DFT results

HfRu$_2$Si$_2$ [I4/mmm, tetragonal] by PET-OMAD-S (machine-learned potential) => V/N 15.1 A^3/atom
Nb3Ir4Al2Sb3 [P-43m] by a fit to the RPA's screening (on r2SCAN's bands) => inverse screening length μ 1.39 Å⁻¹
a-Ge$_{46}$S$_{40}$Te$_{14}$ by r2SCAN+rVV10 (remark: a learned potential made the glass; this method failed its lab check; its conductivities tend to be low) => thermal conductivity at 600 K from Allen-Feldman theory 0.214 W/mK
Y3Mg2RhPt2Zn [Amm2] by DFT-r2SCAN => C$_{abs}$/V of a small sphere in water (400–700 nm) 21 μm²/μm³, C$_{abs}$/V of a small sphere in water (700–1350 nm) 5.5 μm²/μm³
ordered ZrS$_{0.5}$Se$_{1.25}$Te$_{0.25}$ [P3m1, trigonal], +0.75% biaxial strain in the (0001) plane by sX-LDA => N(E) within ~0.4 eV of E$_F$ 0.177 states/eV per atom
LuScO3 [P63/mmc], electrons by HSE06 + spin-orbit coupling => thermopower S with 1e+18 carriers/cm³ at 300 K -627 μV/K, thermopower S with 1e+19 carriers/cm³ at 300 K -429 μV/K, thermopower S with 1e+20 carriers/cm³ at 300 K -232 μV/K, thermopower S with 1e+21 carriers/cm³ at 300 K -56 μV/K
HgNb$_2$S$_4$ [R-3m, rhombohedral] by r2SCAN+rVV10 (remark: the magnetic order is undecided) => net spin moment 0.00 μB/atom
ZnSO4 [Pnma], (110) surface by DFT-r2SCAN => γ$_{surf}$ 0.53 J/m²
MgTe [R-3m], -2% uniaxial strain along [11-20] by PET-OMat-S+D3(BJ) (machine-learned potential) => V/N 31.5 A^3/atom; vs experiment: unstrained MgTe (P63mc): volume = 33.00 Å³/atom (diffraction)
Sr$_2$Ir$_3$O$_8$ [C2/m, monoclinic], V$_{\mathrm{O}}$ (q = 0), site 4i at 0.4 0 0.54, O-rich by DFT-r2SCAN => formation energy E$_f$ 3.11 eV
Cr2C [Pnnm] by DFT-r2SCAN => largest magnetic moment from the spin density integrated over an atomic sphere 1.89 μ_B, E(best non-AM order) − E(best AM order) -61 meV per magnetic atom
Mg2NiSi [P63/mmc] by DFT-r2SCAN => formation energy per atom -0.28 eV per atom
Co$_2$Pt$_2$PdMn$_2$Ni [C2/m, monoclinic] by PET-OMat-S (machine-learned potential) => B$_0$ 128 GPa
RbBeSnCl$_5$ [C2/c, monoclinic] by r2SCAN+rVV10 => mean atoms-in-molecules (AIM) basin volume for Rb 28.9 Å3, mean atoms-in-molecules (AIM) basin volume for Be 1.9 Å3, mean atoms-in-molecules (AIM) basin volume for Sn 22.7 Å3, mean atoms-in-molecules (AIM) basin volume for Cl 34.1 Å3
Hf2CAs [P63/mmc] by SevenNet-l3i5 (machine-learned potential) => elastic stiffness coefficient c$_{44}$ 99.54 GPa, ν$_{VRH}$ 0.306, speed of sound (longitudinal, polycrystalline) 4.815 km/s, polycrystalline shear wave velocity 2.547 km/s, Θ$_D$ (elastic) 337.2 K
Be$_7$GeN$_6$ [C222, orthorhombic] by DFT-r2SCAN => V/N 7.4 A^3/atom
WVO4 [Pmn21] by SevenNet-0 (machine-learned potential) (remark: doubtful: it relaxed to a cell whose proportions differ from the given one's by over 8%) => B$_0$ 148 GPa
Hg0.5Zn0.5S/AlAs on Ge(110) by HSE06 + spin-orbit coupling => valence band offset (Hg$_{0.5}$Zn$_{0.5}$S relative to AlAs) -0.642 eV, computed band gap of Hg$_{0.5}$Zn$_{0.5}$S 1.575 eV, computed band gap of AlAs 1.967 eV
double perovskite MgLa$_2$HfO$_6$, N$_{\mathrm{O}}$ (site 3 of 3), 8.33% N by DFT-r2SCAN => net spin magnetic moment per cell 1 μ_B, maximum site-projected spin moment 0.693 μ_B
Ca$_8$NiPt$_7$F$_{48}$ [R-3, rhombohedral] by r2SCAN0 => V/N 14.6 A^3/atom
BaGa$_2$O$_3$S [Imm2, orthorhombic] by DFT-r2SCAN => net spin moment 0.00 μB/atom
Ir$_2$Pt, thin (010)-oriented layer, about 12 Å thick, with Co for the outermost Ir by HSEsol => computed bandgap 0.00 eV
vacancy-ordered double perovskite Cs2SnBr6 [Fm-3m] by r2SCAN+rVV10 => highest lattice vibrational frequency 230 cm⁻¹, highest longitudinal-optic mode frequency at the Brillouin zone centre 229 cm⁻¹, average phonon frequency ⟨ω⟩ 95 cm⁻¹, θ$_D$ (from mean phonon frequency) 182 K, widest phononic band gap 21 cm⁻¹, ZPVE 17.6 meV atom⁻¹
WCrO$_6$ [P4/nmm, tetragonal] by DFT-PBEsol => formation energy per atom -1.78 eV per atom